Q: What does r2SCAN meta-GGA give for CCaK2O8Si2 (space group P6322)?
A: The electron occupation of the 2p subshell per oxygen atom is 5.1 and the occupied O 2p band centre relative to the VBM is -3.32 eV.

Q: What does r2SCAN meta-GGA give for Na2InTiS4 (space group P2/m)?
A: The occupied S 3p band centre relative to the VBM is -3.36 eV.

Q: What does r²SCAN+rVV10 give for I4O12Sn (space group P-1) (at T = 300 K)?
A: The single-grain lattice thermal conductivity κl (a axis, 100 nm grain) is 1.7 W m⁻¹ K⁻¹, the lattice thermal conductivity along the b axis within a single 100 nm grain is 1.4 W m⁻¹ K⁻¹ and the phonon thermal conductivity in the c direction inside one 100 nm grain is 1.7 W m⁻¹ K⁻¹.

Q: What does HSE06 hybrid DFT give for ordered Al0.5In0.5Sc (space group Cmcm)?
A: The calculated bandgap is 0.00 eV.

Q: What does r²SCAN+rVV10 give for DyAgTe2 (dysprosium silver telluride) (space group P-421m)?
A: The average phonon frequency of the Ag atoms is 68 cm⁻¹, the average phonon frequency of the Dy atoms is 93 cm⁻¹ and the average phonon frequency of the Te atoms is 106 cm⁻¹.

Task: estimate the r²SCAN+rVV10 result for K6InTe4Cl (space group P63mc).
Answer: calculated minimum direct band gap with spin-orbit coupling 2.36 eV

Experimentally, CuLaOSe (P4/nmm) has a band gap of 2.8 eV (powder, diffuse reflectance absorption edge).
Task: estimate the HSE06 hybrid DFT result for CuLaOSe (space group P4/nmm) (structure from r2SCAN relaxation).
Answer: calculated bandgap 2.70 eV

Task: estimate the DFT (PBEsol) result for AgZn2AlS4 (silver zinc aluminum sulfide) (space group I-42m).
Answer: softest optical mode frequency at q = 0 (negative if unstable) 57.39 cm⁻¹, one-third of the trace of the high-frequency dielectric tensor 6.189, directionally averaged lattice thermal conductivity κL at 300 K 5.137 W m⁻¹ K⁻¹, κph ∥ c at 300 K 4.646 W m⁻¹ K⁻¹, isotropic average of the lattice thermal conductivity tensor at 300 K in the absence of isotopic disorder 5.211 W m⁻¹ K⁻¹ and long-wavelength index of refraction (isotropic average) 2.488

Task: estimate the r²SCAN+U+rVV10 result for MoO(HSO4)(SO4) (space group P21/c).
Answer: exfoliation energy 19.4 meV Å⁻², layer exfoliation energy (ΔE_exf) 28 meV atom⁻¹, monolayer ionization energy 8.70 eV and electron affinity (EA) of a single layer 5.43 eV

Task: estimate the r²SCAN+rVV10 result for Fd-3m YNi2(100) on Pm-3m Sr3BiN(100), fit 2 (remark: this method failed a lab check: work of separation).
Answer: interface separation energy 1.76 J/m2

Q: What does r2SCAN meta-GGA give for CrFe2SnC (chromium iron tin carbide) (space group C2/m)?
A: The shear elastic modulus is 77.7 GPa, the E is 194 GPa, the Poisson ratio (ν) is 0.25, the volumetric mass density is 7.68 g/cm³, the bulk modulus (K) is 125 GPa and the universal anisotropy index A^U is 0.36.

Q: What does r2SCAN meta-GGA give for La2TaIr3 (space group R-3m)?
A: The E_f is -0.76 eV/atom.

Task: estimate the r2SCAN meta-GGA result for intermetallic TiMnRh2 (space group P4/mmm) (in the unit cell of TiMnCo2).
Answer: electronic density of states near the Fermi level (within about 0.2 eV) 0.332 states/eV per atom, mean magnitude of the group velocity on the Fermi surface 4.318 10⁵ m/s, electron spin polarization in an energy window around EF 2.66 % and largest local spin magnetic moment μ_spin 3.688 μ_B

Task: estimate the HSE06 hybrid DFT result for AsCaP2 (space group P-1).
Answer: calculated direct band gap 0.44 eV, volumetric mass density 3.46 g/cm³ and energy relative to the most stable decomposition products 11 meV atom⁻¹

Q: What does HSE06 hybrid DFT give for the (001) surface of KAuS3 (potassium gold sulfide) (space group C2/c) (3.4-Å-thick slab)?
A: The mean nearest-neighbour distance is 2.358 Å, the z_max − z_min of the slab's atomic positions is 2.286 Å and the shortest interatomic distance is 2.074 Å.

Task: estimate the r²SCAN shifted to the HSE06 gap result for Na2LiAgCl4 (sodium lithium silver chloride) (space group Imma).
Answer: direct-transition absorption onset at α = 1 × 10⁴ cm⁻¹ 5.50 eV, calculated energy difference ΔE (absorption onset minus band gap) 0.90 eV, direct-transition absorption onset at α = 10 × 10⁴ cm⁻¹ 6.75 eV, direct absorption coefficient at 589 nm 0.00 per μm and theoretical maximum power conversion efficiency of a 0.5 μm thick solar cell from direct absorption 0.0 %